DFT results

tetragonal intermetallic Li3La4Bi8 in P-4m2
functional: r²SCAN+rVV10
incompressibility: 48 GPa

orthorhombic SrLaAgSi3 (strontium lanthanum silver silicide) in Fmmm
functional: r²SCAN
superconducting gap parameter Δ: 0.36 meV
spread in the pairing gap Δ: 52 %
λL: 86 nm
coherence length: 150 nm
renormalized Sommerfeld coefficient γ0(1 + λep): 11 mJ/(K² mol of formula units)
density of states at the Fermi level for both spins: 0.48 per eV per atom

orthorhombic GeNa2O3 in Cmc21
functional: r²SCAN's bands fitted to HSE06's (with spin-orbit coupling)
Eg used (HSE06+SOC): 4.89 eV

cubic CaLu2O4 (calcium lutetium oxide) in Fd-3m
functional: r²SCAN
rms atomic displacement of calcium per Cartesian direction at 298 K: 0.077 Å
rms atomic displacement of lutetium per Cartesian direction at 298 K: 0.068 Å
rms atomic displacement of oxygen per Cartesian direction at 298 K: 0.077 Å

monoclinic AsNaRbS3 in C2/m
functional: r²SCAN+rVV10
E(VB) − E(VB−1): 0.11 eV

orthorhombic RaGdCuSe3 (radium gadolinium copper selenide) in Cmcm
functional: HSE
calculated smallest valence-to-conduction band separation at the same k-point: 2.15 eV
calculated Eg (with SOC): 1.80 eV

cubic intermetallic LuPd3 in Pm-3m
functional: r²SCAN
average volume per atom: 16.6 Å³/atom
experiment: volume 16.43 Å³/atom (diffraction)

monoclinic C12H8CdN8 in C2/c
functional: r²SCAN+rVV10
stiffness matrix element C11: 27.0 GPa
stiffness matrix element C12: 11.4 GPa
stiffness matrix element C13: 8.8 GPa
stiffness matrix element C22: 42.3 GPa
stiffness matrix element C23: 8.7 GPa
stiffness matrix element C33: 27.1 GPa

La4O4Se3 in Amm2
functional: r²SCAN
effective hole mass parallel to a: 0.16 m0
hole effective mass along the b axis: 9.1 m0
effective hole mass along the crystallographic c axis: 23 m0

Ba2Pt4SnSb3 in P-4m2
functional: r²SCAN
heat of formation: -0.89 eV atom⁻¹

triclinic Cs5Np2F12 (cesium neptunium fluoride) in P-1
functional: r²SCAN+U
net magnetization: 0.37 Bohr magnetons per atom

cubic intermetallic CePt4In in F-43m, (111) facet, outermost layer half a layer of Ce, subsurface 3 Pt and, on the other side, outermost layer half a layer of Ce, subsurface Pt
functional: r²SCAN
avg. surface energy γs: 1.43 J m⁻²
directionally averaged mean tensile surface stress f: 0.8 N/m